Computed values

CsAt2 (I4/mmm)
functional: r2SCAN+rVV10 shifted to the HSE06 gap
direct absorption onset at α = 10 μm⁻¹: 1.87 eV
limiting efficiency of a 0.5-micrometre-thick solar cell based on the direct absorption spectrum: 24.5 %

Sc5SbTe5 (P-1), neutral Sc vacancy (site 3 of 3), 33-atom cell, from the pure elements
functional: LDA
remark: doubtful: it includes the strain energy of another functional's geometry
E_form: 1.95 eV

GaSb(110) [F-43m] with an InTaO4(110) [P2/c] overlayer
functional: r2SCAN+rVV10
separation work: 0.77 J/m²
shortest interatomic distance across the interface: 1.93 Å
interface dipole: 0.20 eV

Sb2O3(100) with a Fe(110) overlayer
functional: r2SCAN+rVV10
separation between the metal and substrate slabs: 2.11 Å

C-type Y2O3, Si_Y-V_Y
functional: HSE06
remark: Si_Y–v_Y(+2) can rearrange into a lower defect; the host may rearrange around Si_Y–v_Y(+2); a lower state of Si_Y–v_Y(+2) may be missing; the host may rearrange around v_Y(+1)
pair binding energy for Si_Y^{•} + V_Y^{•} ⇌ (Si_Y–V_Y)^{••} (positive means attraction): 1.23 eV

Ni2BiS (Pmma, No. 51)
functional: r2SCAN+rVV10
remark: elastically unstable
second-order elastic constant C44: 15.4 GPa
second-order elastic constant C55: -7.2 GPa
second-order elastic constant C66: 41.9 GPa

GeSi4C2 (R3m, No. 160), biaxially strained by +1.5% in the (0001) plane, cell otherwise fixed
functional: HSE06
D(E) averaged from about 0.4 eV below to about 0.4 eV above EF: 0.111 states/eV per atom
E_strain: 4.864 meV per atom
mean in-plane stress σ∥ (positive = tensile): 3.475 GPa

Sc3In2AlN6 (P2/m)
functional: r2SCAN
a: 5.515 Å
b: 3.160 Å
c: 7.784 Å

K3Tl5Br8 (R-3m, No. 166)
functional: HSE06
theoretical minimum direct band gap: 3.23 eV
theoretical E_gap with SO coupling: 2.69 eV
theoretical minimum direct band gap with spin-orbit coupling: 2.69 eV

Ca2CoZnC (P4/mmm, No. 123)
functional: r2SCAN
electric field gradient (EFG) Vzz at calcium nuclei: -5.94 ×10²¹ V/m²
Ca quadrupolar asymmetry parameter ηQ: 0.00
magnitude of the Ca quadrupole coupling constant: 5.86 MHz
highest-frequency Ca NQR line: 1.26 MHz
electric field gradient (EFG) Vzz at cobalt nuclei: -9.75 ×10²¹ V/m²
Co quadrupolar asymmetry parameter ηQ: 0.02

Cu5Al (P-62m, No. 189)
functional: HSE12s
theoretical band gap Eg: 0.00 eV

LiCaSb (Pnma, No. 62)
functional: r2SCAN
low-frequency dielectric constant: 16.7

Rh (Cmcm, No. 63)
functional: r2SCAN-L
D(E) averaged from about 0.2 eV below to about 0.2 eV above EF: 1.731 states/eV per atom

LaFe3(BO3)4 (R32, No. 155)
functional: r2SCAN+U and HSE06
second-order elastic constant C11: 316 GPa
second-order elastic constant C12: 190 GPa
second-order elastic constant C13: 112 GPa
second-order elastic constant C33: 197 GPa
second-order elastic constant C44: 51.0 GPa
second-order elastic constant C14: 26.7 GPa

TiRuSi (I4mm)
functional: PBEsol
resistivity ρ at 300 K: 65.6 micro-ohm cm

1T-TiTe2 (P-3m1)
functional: r2SCAN+rVV10
Ti 3d PDOS at EF (states/eV/Ti atom): 0.88
Te 5s PDOS at EF (states/eV/Te atom): 0.007
Te 5p PDOS at EF (states/eV/Te atom): 0.15

Pd5InAl2 (I4/mmm, No. 139)
functional: r2SCAN
electric field gradient (EFG) Vzz at aluminum nuclei: -0.49 ×10²¹ V/m²
Al quadrupolar asymmetry parameter ηQ: 0.00
magnitude of the Al quadrupole coupling constant: 1.73 MHz
highest-frequency Al NQR line: 0.519 MHz

BaUMoO6 (C2/c, No. 15)
functional: r2SCAN+U
Mo–O nearest-neighbor distance: 1.95 Å
U–O nearest-neighbor distance: 2.05 Å
Ba–O nearest-neighbor distance: 2.71 Å

Ba2OTe(001) [P4/nmm] with a Ni2In3(01-11) [P-3m1] overlayer
functional: r2SCAN+rVV10
shortest interatomic distance across the interface: 2.86 Å
interface dipole: 1.70 eV

LaNiPdAl5 (Imm2, No. 44)
functional: r2SCAN
mean Bader charge on lanthanum atoms: 1.47 e
mean Bader charge on nickel atoms: -3.46 e
mean Bader charge on palladium atoms: -3.61 e
mean Bader charge on aluminum atoms: 1.12 e

Rb2Cu2TiS4 (P42/mcm, No. 132), for T = 300 K
functional: r2SCAN
third- to second-order force ratio F3/F2 in percent at classical thermal displacements: 21
percent of heat-carrying phonon scattering due to four-phonon processes: 15
off-diagonal contribution to lattice thermal conductivity in percent: 7

Al(110)–single-layer GeSe interface
functional: r2SCAN+rVV10
remark: the sheet didn't stay whole
energy per unit area to separate the interface into unrelaxed slabs: 1.298 J/m²
sheet-to-surface distance: 2.514 Å
contact work function: 4.096 eV
vacuum level (VL) shift due to the added sheet: 0.081 eV

La2Pd4Ga5 (Fmmm, No. 69)
functional: r2SCAN
electric field gradient (EFG) Vzz at lanthanum nuclei: 13.0 ×10²¹ V/m²
La quadrupolar asymmetry parameter ηQ: 0.17
magnitude of the La quadrupole coupling constant: 65.0 MHz
highest-frequency La NQR line: 13.9 MHz
electric field gradient (EFG) Vzz at palladium nuclei: -3.24 ×10²¹ V/m²
Pd quadrupolar asymmetry parameter ηQ: 0.49

Cu3TaSe4 (I-42m, No. 121)
functional: LDA
theoretical smallest direct gap: 0.613 eV

CoSnWO6 (P-31c)
functional: r2SCAN+U+rVV10
maximum local magnetic moment: 2.66 μB
spontaneous magnetization: 0.00 T
E(lowest non-FM order) − E(FM): -3 meV per magnetic atom

MgNi3P2 (C2/m, No. 12)
functional: r2SCAN
remark: metallic, and in good metals electrons carry most of the heat
ratio of bulk modulus to shear modulus: 2.46
P-wave velocity VP: 6.49 km s⁻¹
shear sound velocity: 3.33 km s⁻¹
mean sound velocity vm: 3.73 km s⁻¹
Debye characteristic temperature: 480 K
minimum lattice thermal conductivity: 1.4 W m⁻¹ K⁻¹

SrGa2Se4 (Cccm, No. 66), for T = 600 K
functional: r2SCAN+rVV10
third- to second-order force ratio F3/F2 in percent at classical thermal displacements: 26
percent of heat-carrying phonon scattering due to four-phonon processes: 13
off-diagonal contribution to lattice thermal conductivity in percent: 11

AlB2-type TiB2 (P6/mmm, No. 191)
functional: PBE+D3
enthalpy of formation: -1.14 eV per atom
experimental value: formation enthalpy = -323.9 kJ/mol

C12H10Cl3N2Sb (P-1)
functional: HSE06
theoretical band gap Eg: 2.68 eV

Rb2Mg2PAs (P4mm, No. 99)
functional: PET-OMAD-S (machine-learned potential)
mean atomic volume: 27.1 Å3/atom

ZrCd2 (I41/amd, No. 141), -1.5% (001) biaxial strain
functional: PBEsol
D(E) averaged from about 0.4 eV below to about 0.4 eV above EF: 0.862 states/eV per atom
E_strain: 3.421 meV per atom
mean in-plane stress σ∥ (positive = tensile): -1.732 GPa

BaCrOsO6 (P312)
functional: r2SCAN
density of states effective mass for electrons: 2.3 mₑ
Nc at room temperature: 8.8e+19 cm⁻³
energy of the next same-spin conduction band above the lowest conduction band: 0.00 eV
effective mass of holes: 0.95 mₑ
effective hole mass for density of states calculations: 2.6 mₑ
hole effective density of states (Nv) at room temperature: 1.1e+20 cm⁻³